Computed values

Crystal  Symmetry  experiment  Functional  Remark  Result
LiCrGe₂O₆  #15  LiCrGe2O6 (P21/c): ordered moment 2.33 μB (for Cr)  r²SCAN+U  the magnetic order is undecided  largest atomic moment 2.39 μB; magnetisation 0.31 T; lead of parallel spins over the best other order 0.0 meV per magnetic atom
Fe₅Ir₃  #166  -  r²SCAN+rVV10  the magnetic order is undecided  largest atomic moment 3.12 μB; magnetisation 1.80 T; size of the spin polarisation at Fermi level 31 %; lead of parallel spins over the best other order 3 meV per magnetic atom
Ni₃Be₂Zn  #164  -  r²SCAN  the magnetic order is undecided  largest atomic moment 0.14 μB; magnetisation 0.07 T; size of the spin polarisation at Fermi level 15 %; lead of parallel spins over the best other order 2 meV per magnetic atom
Mg₃W₄O₁₆  #2  -  r²SCAN+U  the magnetic order is undecided  largest atomic moment 0.53 μB; magnetisation 0.04 T; lead of parallel spins over the best other order 0.0 meV per magnetic atom